First-principles data

KO5TiU (space group C2/c) by HSE06 → theoretical smallest direct band-gap energy E_g,dir 3.81 eV
AgCuHgSe4Sn (space group I-4) by HSE06 → theoretical smallest direct band-gap energy E_g,dir 0.27 eV, theoretical band-gap energy (incl. SOC) 0.18 eV, theoretical direct band gap with SOC 0.18 eV
B3GdO6 (space group R-3c) by HSE06 → theoretical smallest direct band-gap energy E_g,dir 6.08 eV
Cd2KO10P3 (space group P2_1/m) by HSE06 → theoretical smallest direct band-gap energy E_g,dir 5.47 eV, theoretical band-gap energy (incl. SOC) 5.47 eV
Mg3O14P4Sr (space group P2_1/c) by HSE06 → theoretical smallest direct band-gap energy E_g,dir 7.31 eV, theoretical band-gap energy (incl. SOC) 7.31 eV
Ag2Se2O7 (space group C2/m) by HSE06 → theoretical smallest direct band-gap energy E_g,dir 2.45 eV, theoretical band-gap energy (incl. SOC) 1.93 eV
GaO4Sb (space group I4_1md) by HSE06 → theoretical smallest direct band-gap energy E_g,dir 2.84 eV
Gd2IrMgO6 (space group P2_1/c) by r2SCAN → theoretical smallest direct band-gap energy E_g,dir 0.12 eV
chalcopyrite As2GeZn (space group I-42d) by r2SCAN+rVV10 → theoretical smallest direct band-gap energy E_g,dir 0.67 eV; vs experiment: band gap = 1.15 eV
O9Pb3W2 (space group R-3c) by r2SCANh → theoretical smallest direct band-gap energy E_g,dir 4.41 eV, theoretical density 9.33 g cm⁻³
Tl2CaCdF6 (space group P4/mmm) by HSE06 → theoretical smallest direct band-gap energy E_g,dir 4.42 eV
K2PdSe2 (space group Immm) by HSE06 → theoretical smallest direct band-gap energy E_g,dir 2.35 eV, theoretical band-gap energy (incl. SOC) 1.63 eV
CdCsSe3Y (space group Cmcm) by r2SCAN0 → theoretical smallest direct band-gap energy E_g,dir 4.12 eV; vs experiment: optical gap = 2.54 eV (for light along the 11.1 Å axis, at an unstated temperature, by optical absorption, on a single crystal)
C16H11BrO (space group Pc) by HSE06 → theoretical smallest direct band-gap energy E_g,dir 3.04 eV, theoretical band-gap energy (incl. SOC) 2.79 eV
CaCl6KV (space group P-31c) by HSE06 → theoretical smallest direct band-gap energy E_g,dir 3.12 eV
Hg3Te4Tl2 (space group C2/c), on the r2SCAN+rVV10 structure by an optimally tuned hybrid with spin-orbit coupling → theoretical smallest direct band-gap energy E_g,dir 1.13 eV; vs experiment: optical gap = 0.9 eV (at an unstated temperature)
Ca3O7Sn2 (space group Cmc2_1) by HSE06 → theoretical smallest direct band-gap energy E_g,dir 4.52 eV, theoretical density 5.00 g cm⁻³
C24H28LiN8PrS4 (space group I-4) by HSE06 (remark: 4f levels left out) → theoretical smallest direct band-gap energy E_g,dir 3.34 eV
CsLiHfTe3 (space group Cmcm) by HSE06 → theoretical smallest direct band-gap energy E_g,dir 0.93 eV, theoretical band-gap energy (incl. SOC) 0.67 eV
Hf3K2O8 (space group P-1) by r2SCAN0 → theoretical smallest direct band-gap energy E_g,dir 7.01 eV, theoretical density 6.16 g cm⁻³, E_compound − E_competing phases 119 meV/atom
Tl2HgNp3O12 (space group C2/m) by HSE06 → theoretical smallest direct band-gap energy E_g,dir 2.73 eV
C6H12Cl4Hg2N4 (space group Fddd) by HSE06 → theoretical smallest direct band-gap energy E_g,dir 3.77 eV, theoretical band-gap energy (incl. SOC) 3.73 eV, theoretical direct band gap with SOC 3.76 eV
CuRbS2Zn (space group Cmme) by r2SCAN → theoretical smallest direct band-gap energy E_g,dir 2.49 eV
P2S6Zn2 (space group C2/m), on the r2SCAN+rVV10 structure by evGW0 → theoretical smallest direct band-gap energy E_g,dir 4.11 eV